Computed values

compound  symmetry  system  method  result  experiment
orthorhombic BiO4Sb  No. 36  -  AM05  calculated min. direct gap 2.753 eV  -
Ag1.5Cu1.5PS4  No. 31  random-alloy phase  DFT-HSE06  calculated electronic band gap Eg with SOC included 2.32 eV; calculated minimum direct band gap 2.42 eV; calculated bandgap bowing coefficient b 0.32 eV  undoped Ag1.5Cu1.5PS4 (alloy, Pmn21): band gap 2.37 eV (diffuse reflectance)